Simulation summary

compound  space group  case  functional  remark  result  measured
La2Ru3Ni  R-3m  -  PBEsol+DMFT  -  coefficient of the T-linear term in the electronic heat capacity 10.644 mJ/(mol K²)  -
Sr$_2$CaSe$_3$  Immm, orthorhombic  -  r2SCAN+rVV10  -  heat capacity at constant volume (50 K) 57.0 J/(mol K); heat capacity at constant volume (100 K) 111.6 J/(mol K); heat capacity at constant volume (200 K) 138.6 J/(mol K); heat capacity at constant volume (298 K) 144.6 J/(mol K); heat capacity at constant volume (600 K) 148.2 J/(mol K); heat capacity at constant volume (1000 K) 149.4 J/(mol K)  -
Sr3FeN3  Cmcm  -  DFT-r2SCAN  -  phonon entropy at 50 K 16.1 J/(mol K); phonon entropy at 100 K 56.7 J/(mol K); phonon entropy at 200 K 130.9 J/(mol K); phonon entropy at 298 K 186.9 J/(mol K); phonon entropy at 600 K 298.2 J/(mol K); phonon entropy at 1000 K 385.0 J/(mol K)  -
AgCu$_2$Ga  P$\bar{6}$m2, hexagonal  -  DFT-PBEsol  -  lowest q = 0 optical phonon frequency ν$_{opt}$ (minus sign if imaginary) 67.11 cm-1; average linear thermal expansion coefficient at 300 K 18.23 ppm/°C; linear thermal expansivity normal to the c-axis at 300 K 17.57 ppm/°C; c-axis coefficient of thermal expansion (CTE) at 300 K 19.54 ppm/°C; average Grüneisen parameter at 300 K 2.414; C$_p$ at 300 K 100.48 J/(mol K)  -
Mg$_5$Pd$_6$Ga  Immm, orthorhombic  -  DFT-r2SCAN  -  energy above the hull (EAH) 0.0 meV/atom; cohesive energy per atom 3.72 eV atom⁻¹; total DOS at the Fermi energy 0.38 per eV per atom; unrenormalised electronic heat capacity coefficient 10.8 mJ/(mol K²); crystallographic density D$_x$ 7.44 g cm⁻³  -
TaV  Cmcm, orthorhombic  -  DFT-r2SCAN  -  energy above the hull (EAH) 40 meV/atom; cohesive energy per atom 6.38 eV atom⁻¹; total DOS at the Fermi energy 0.70 per eV per atom; unrenormalised electronic heat capacity coefficient 3.30 mJ/(mol K²); crystallographic density D$_x$ 12.16 g cm⁻³; formation energy E$_f$ calculated with spin–orbit coupling (SOC) -0.072 eV atom⁻¹  -
TaCo$_4$Al$_5$  P4/mmm, tetragonal  +0.5% isotropic strain within the (001) plane  PBEsol+DMFT  -  coefficient of the T-linear term in the electronic heat capacity 13.30 mJ/(mol K²)  -
non-crystalline germanium-silicon-antimony-selenium (12 at.% Ge, 28 at.% Si, 14 at.% Sb and 46 at.% Se)  -  -  r2SCAN+rVV10  a learned potential made the glass  vibrational entropy at 300 K 4.26 k_B per atom; ZPE 36.1 meV/atom  -
BaCaAuSi$_3$  Fmmm, orthorhombic  -  DFT-r2SCAN  -  energy above the hull (EAH) 47 meV/atom; cohesive energy per atom 4.22 eV atom⁻¹; total DOS at the Fermi energy 0.18 per eV per atom; unrenormalised electronic heat capacity coefficient 2.58 mJ/(mol K²); crystallographic density D$_x$ 5.30 g cm⁻³; formation energy E$_f$ calculated with spin–orbit coupling (SOC) -0.638 eV atom⁻¹  -
non-crystalline Hf$_{26.4}$Y$_{7.5}$Zr$_{5.5}$O$_{32.2}$N$_{28.5}$  -  -  r2SCAN+rVV10  a learned potential made the glass  vibrational entropy at 300 K 2.50 k_B per atom; ZPE 66.0 meV/atom  -
Ti$_4$Ir$_2$Co$_4$NiPtAl$_4$  I$\bar{4}$2m, tetragonal  +1% [001] uniaxial strain  PBEsol+DMFT  -  coefficient of the T-linear term in the electronic heat capacity 69.15 mJ/(mol K²)  -
C54-TiSi$_2$  -  -1.2% [001] uniaxial strain  PBEsol+DMFT  -  coefficient of the T-linear term in the electronic heat capacity 2.874 mJ/(mol K²)  TiSi2 (Fddd): Sommerfeld coefficient = 3.36 mJ/(mol K²) (from 1.6 to 22 K, from the heat capacity, on a single crystal)
InBPAs  P3m1, trigonal  -  DFT-PBEsol  -  lowest q = 0 optical phonon frequency ν$_{opt}$ (minus sign if imaginary) 61.75 cm-1; average linear thermal expansion coefficient at 300 K 5.148 ppm/°C; linear thermal expansivity normal to the c-axis at 300 K 5.239 ppm/°C; c-axis coefficient of thermal expansion (CTE) at 300 K 4.965 ppm/°C; average Grüneisen parameter at 300 K 0.681; C$_p$ at 300 K 84.28 J/(mol K)  -
RhInSb  F-43m  -  DFT-r2SCAN  -  energy above the hull (EAH) 46 meV/atom; cohesive energy per atom 3.89 eV atom⁻¹; total DOS at the Fermi energy 0.41 per eV per atom; unrenormalised electronic heat capacity coefficient 2.91 mJ/(mol K²); crystallographic density D$_x$ 8.81 g cm⁻³; formation energy E$_f$ calculated with spin–orbit coupling (SOC) -0.424 eV atom⁻¹  -
Mg3CuGa12  P4/mmm  -  DFT-r2SCAN  -  energy above the hull (EAH) 110 meV/atom; cohesive energy per atom 2.69 eV atom⁻¹; total DOS at the Fermi energy 0.35 per eV per atom; unrenormalised electronic heat capacity coefficient 13.3 mJ/(mol K²); crystallographic density D$_x$ 5.86 g cm⁻³  -
Mg$_4$ZrN$_4$  P$\bar{1}$, triclinic  -  DFT-r2SCAN  -  heat capacity at constant volume (50 K) 13.5 J/(mol K); heat capacity at constant volume (100 K) 55.8 J/(mol K); heat capacity at constant volume (200 K) 129.6 J/(mol K); heat capacity at constant volume (298 K) 169.2 J/(mol K); heat capacity at constant volume (600 K) 207.9 J/(mol K); heat capacity at constant volume (1000 K) 217.8 J/(mol K)  -
VMo  Pm$\bar{3}$m, cubic  -  DFT-r2SCAN  -  energy above the hull (EAH) 0.0 meV/atom; cohesive energy per atom 5.28 eV atom⁻¹; total DOS at the Fermi energy 0.61 per eV per atom; unrenormalised electronic heat capacity coefficient 2.88 mJ/(mol K²); crystallographic density D$_x$ 8.54 g cm⁻³  -
BaAg$_2$Ga$_5$  Immm, orthorhombic  -  DFT-r2SCAN  -  energy above the hull (EAH) 99 meV/atom; cohesive energy per atom 2.97 eV atom⁻¹; total DOS at the Fermi energy 0.33 per eV per atom; unrenormalised electronic heat capacity coefficient 6.32 mJ/(mol K²); crystallographic density D$_x$ 6.91 g cm⁻³  -
B1 ScS  -  -  r2SCAN with the coupling to phonons  -  Sommerfeld coefficient γ (r2SCAN, SOC-corrected where applicable) 4.51 mJ/(mol K²)  Sommerfeld coefficient = 5.16 mJ/(mol K²) (below 9 K, from the specific heat, on a polycrystal)
GeTa$_2$O$_7$  Pnma, orthorhombic  -  PET-MAD, harmonic, at constant volume, on a structure that the potential relaxed and DFT didn't  -  harmonic phonon heat capacity at 298 K calculated with a machine-learned potential 184 J/(mol K)  -
Fe$_2$(PO$_4$)$_3$  R$\bar{3}$c, rhombohedral  -  r2SCAN+U  -  energy above the hull (EAH) 184 meV/atom; total DOS at the Fermi energy 0.17 per eV per atom; unrenormalised electronic heat capacity coefficient 6.8 mJ/(mol K²); crystallographic density D$_x$ 2.69 g cm⁻³  -
MgAu$_2$In$_2$  Pmmn, orthorhombic  -  ab initio molecular dynamics (r2SCAN, at a learned potential's melting point)  -  melting enthalpy ΔH$_m$ from first-principles molecular dynamics 71.0 kJ/mol; (V$_{liquid}$ − V$_{solid}$)/V$_{solid}$ at T$_m$ 3.9 %; volume of the solid at the calculated melting point from ab initio molecular dynamics 22.20 Å3/atom; DFT-MD liquid density ρ$_L$ at the computed T$_m$ 9.33 g cm⁻³; electronic density of states at the Fermi energy, N(E$_F$), in the molten state at the predicted melting temperature (ab initio MD) 0.35 per eV and atom  -
AgCuSc$_2$O$_4$  P$\bar{6}$m2, hexagonal  -  DFT-r2SCAN  -  heat capacity at constant volume (50 K) 34.4 J/(mol K); heat capacity at constant volume (100 K) 70.4 J/(mol K); heat capacity at constant volume (200 K) 128.0 J/(mol K); heat capacity at constant volume (298 K) 158.4 J/(mol K); heat capacity at constant volume (600 K) 187.2 J/(mol K); heat capacity at constant volume (1000 K) 195.2 J/(mol K)  -
In$_2$Ga$_2$P$_3$As  Cmm2, orthorhombic  -  DFT-r2SCAN  -  lowest q = 0 optical phonon frequency ν$_{opt}$ (minus sign if imaginary) 68.16 cm-1; C$_p$ at 300 K 180.88 J/(mol K); S at 298.15 K 243.84 J/(mol K)  -
ZrTiIr$_2$  P4/mmm, tetragonal  -  DFT-r2SCAN  -  energy above the hull (EAH) 50 meV/atom; cohesive energy per atom 7.11 eV atom⁻¹; total DOS at the Fermi energy 0.64 per eV per atom; unrenormalised electronic heat capacity coefficient 6.00 mJ/(mol K²); crystallographic density D$_x$ 13.42 g cm⁻³; formation energy E$_f$ calculated with spin–orbit coupling (SOC) -0.943 eV atom⁻¹  -
Ni$_6$AlTe$_2$  I4mm, tetragonal  -1.5% [001] uniaxial strain  PBEsol+DMFT  -  coefficient of the T-linear term in the electronic heat capacity 14.733 mJ/(mol K²)  -
SrZnAl  Pnma  -  DFT-r2SCAN  -  energy above the hull (EAH) 20 meV/atom; cohesive energy per atom 2.55 eV atom⁻¹; total DOS at the Fermi energy 0.59 per eV per atom; unrenormalised electronic heat capacity coefficient 4.20 mJ/(mol K²); crystallographic density D$_x$ 4.11 g cm⁻³  -
Ni$_3$In$_2$Sn  P6/mmm, hexagonal  -  PBEsol+DMFT  -  coefficient of the T-linear term in the electronic heat capacity 11.334 mJ/(mol K²)  -
ZrCr$_2$CP  Cmcm, orthorhombic  -  DFT-r2SCAN  -  energy above the hull (EAH) 43 meV/atom; cohesive energy per atom 5.33 eV atom⁻¹; total DOS at the Fermi energy 0.41 per eV per atom; unrenormalised electronic heat capacity coefficient 4.80 mJ/(mol K²); crystallographic density D$_x$ 6.25 g cm⁻³  -
D022 NbAl3  I4/mmm  -  PBEsol+DMFT  -  coefficient of the T-linear term in the electronic heat capacity 1.552 mJ/(mol K²)  -
BaPdP  P6$_3$/mmc, hexagonal  -  DFT-r2SCAN  -  lowest q = 0 optical phonon frequency ν$_{opt}$ (minus sign if imaginary) 65.15 cm-1; average linear thermal expansion coefficient at 300 K 11.52 ppm/°C; linear thermal expansivity normal to the c-axis at 300 K 9.052 ppm/°C; c-axis coefficient of thermal expansion (CTE) at 300 K 16.44 ppm/°C; average Grüneisen parameter at 300 K 1.505; C$_p$ at 300 K 73.74 J/(mol K)  -
RhPt3Ga2  Pmc21  -  DFT-r2SCAN  -  energy above the hull (EAH) 0.0 meV/atom; cohesive energy per atom 5.26 eV atom⁻¹; total DOS at the Fermi energy 0.42 per eV per atom; unrenormalised electronic heat capacity coefficient 5.94 mJ/(mol K²); crystallographic density D$_x$ 15.7 g cm⁻³; formation energy E$_f$ calculated with spin–orbit coupling (SOC) -0.534 eV atom⁻¹  -